DFT results

Na2Pb(BO3)2 (R-3, no. 148)
functional: r2SCAN meta-GGA
theoretical energy band gap: 2.15 eV

Cu4(NH3)(CN2)2 (P63mc)
functional: r2SCAN meta-GGA
theoretical energy band gap: 2.10 eV

InSb3S6 (P2_1/m, no. 11)
functional: HSE06 hybrid DFT
theoretical energy band gap: 1.09 eV

BaCaSn2O6 (Pmn2_1, no. 31)
functional: HSE06 hybrid DFT
theoretical energy band gap: 3.35 eV

CaPdSn (P-62m, no. 189)
functional: HSE06 hybrid DFT
theoretical energy band gap: 0.00 eV

Rb3TaO4 (Pnma, no. 62)
functional: HSE06 hybrid DFT
theoretical energy band gap: 5.16 eV

ZrNbC2 (P-3m1, no. 164)
functional: MS1
theoretical energy band gap: 0.00 eV

SrIn2S4 (Cmcm)
functional: HSE06 hybrid DFT
theoretical energy band gap: 1.75 eV

Ti2WNi (P4/mmm, no. 123)
functional: OFR2
theoretical energy band gap: 0.00 eV

GdGa0.375V0.625O3 (Pnma, no. 62), random substitutional alloy
functional: HSE06 hybrid DFT
theoretical energy band gap: 2.49 eV

C10H12N2O3S (P-1, no. 2)
functional: r2SCAN+rVV10
theoretical energy band gap: 2.09 eV

BiCuOS (P4/nmm, no. 129)
functional: HSE06 hybrid DFT
theoretical energy band gap: 1.43 eV
measured: band gap 1.07 eV (powder, infrared diffuse reflectance)

SbScSe2Te (Cm, no. 8)
functional: PBE0
theoretical energy band gap: 1.71 eV

Ag2InGaO4 (P-3m1, no. 164)
functional: TASK
theoretical energy band gap: 1.53 eV

ZrTaRh2 (P4/mmm, no. 123)
functional: rev-vdW-DF2
theoretical energy band gap: 0.00 eV

Mn3GeTe4 (I-42m, no. 121)
functional: DFT (PBEsol)
remark: not the ground state
theoretical energy band gap: 0.00 eV

SnVO4 (Cmmm, no. 65)
functional: HSE06 hybrid DFT
theoretical energy band gap: 2.74 eV

MoAs (P-6m2, no. 187)
functional: HSE06 hybrid DFT
theoretical energy band gap: 0.00 eV

ZnScInS3 (Cmcm)
functional: HSE06 hybrid DFT
theoretical energy band gap: 2.06 eV

Pt4NiCu3 (P4/mmm, no. 123)
functional: HSE06 hybrid DFT
theoretical energy band gap: 0.00 eV

Ti3S2SeTe3 (R3)
functional: HSEsol
theoretical energy band gap: 0.00 eV

ZnInON (P3m1)
functional: evGW0
theoretical energy band gap: 1.08 eV

Ca2PtAl3 (P6_3/mmc, no. 194)
functional: r2SCAN meta-GGA
theoretical energy band gap: 0.00 eV

NbPtAu (Cmcm, no. 63), (001) surface, 11.6 Å slab
functional: DFT (PBEsol)
theoretical energy band gap: 0.00 eV